Computed values

r²SCAN gives CoMgLa₄ (F-43m) (remark: metallic, and in good metals electrons carry most of the heat) a K/μ of 3.50, a longitudinal speed of sound of 3.04 km s⁻¹, a shear wave velocity of 1.38 km s⁻¹, a Debye velocity of 1.56 km s⁻¹, a Debye temperature θD of 150 K and a κL,min of 0.34 W/(m K).
r2SCAN with HSE06 band edges predicts that V5Si3 on SiGe(110) has an electron Schottky barrier of 0.65 eV and a hole Schottky barrier of 0.39 eV.
HSE06 gives Y₃MgO (Pm-3m) a ν (Hill average) of 0.204, a longitudinal sound velocity vl (polycrystalline) of 5.689 km s⁻¹, a polycrystalline shear wave velocity of 3.469 km s⁻¹ and a ΘD (elastic) of 403.8 K.
r²SCAN predicts that the 193Ir Mössbauer spectrum of IrRhTa (P6₃/mmc) has an Ir isomer shift relative to Ir metal of 0.48 mm/s.
r²SCAN gives CrNi2Pd (P4/mmm) a number of 3d electrons per chromium atom in filled states of 5.0, a Cr 3d-band center vs. EF (occupied states) of -2.22 eV, a number of 3d electrons per nickel atom in filled states of 8.8, a Ni 3d-band center vs. EF (occupied states) of -1.87 eV, a number of 4d electrons per palladium atom in filled states of 9.3 and a Pd 4d-band center vs. EF (occupied states) of -3.84 eV.
r2SCAN+rVV10 predicts that TaNi₂Te₃ (2L) (remark: this method failed a lab check: work of separation) has a work of adhesion (Wad) of 0.351 J/m2.
r2SCAN+U predicts that spinel CoFe2O4 (Fd-3m) (at 600 K) has a third-order anharmonic force in classically sampled thermal configurations as a percent of the harmonic force of 23, a four-phonon share of heat-carrying phonon scattering in per cent of 9 and a coherence contribution to lattice thermal conductivity in percent of 7.
PBEsol predicts that PNO (Cc) has a lowest zone-center optical phonon frequency (negative if imaginary) of 209.6 1/cm, an isotropic average of the lattice thermal conductivity tensor at room temperature of 45.65 W/(m K) and a directionally averaged lattice thermal conductivity at room temperature without isotope scattering of 45.70 W/(m K).
r²SCAN gives Sc6Sn2Si (P-62m) an abs(m_spin) on Sc (SOC) of 0.53 μ_B and a total spin moment (SOC included) of 5.80 μB per formula unit.
r²SCAN gives D019 GaFe₃ an average volume per atom of 12.2 Å^3/atom. In the lab, GaFe3 (Pm-3m) shows a volume of 12.45 Å³/atom (diffraction).
r²SCAN predicts that Bi₂Al₂Sc₅ (Cmce) has a N(EF) with SOC of 0.57 per eV per atom.
r²SCAN predicts that RhK₂O₃ (P6₃/mcm) has an electron DOS mass mde of 21 m0, an effective DOS Nc (T = 300 K) of 2.5e+21 cm^-3, an energy separation to the next conduction band of the same spin of 0.00 eV, an effective mass of holes of 7.7 m0, an effective hole mass for density of states calculations of 24 m0 and a valence-band effective DOS at room temperature of 3e+21 cm^-3.
HSE06 gives VHf₃N₄ (Pmmm) a formation enthalpy of -1.70 eV atom⁻¹.
r²SCAN predicts that NbLuO₄ (C2/m) has an average electron effective mass of 1.30 m0.
HSE06 predicts that (HBr)2(Se2Br2) (P1) has a calculated smallest direct gap of 2.21 eV and a calculated Eg^SOC of 2.10 eV.
r²SCAN predicts that TaNa₃S₂Se₂ (Fmm2) has a lowest zone-center optical phonon frequency (negative if imaginary) of 44.02 1/cm.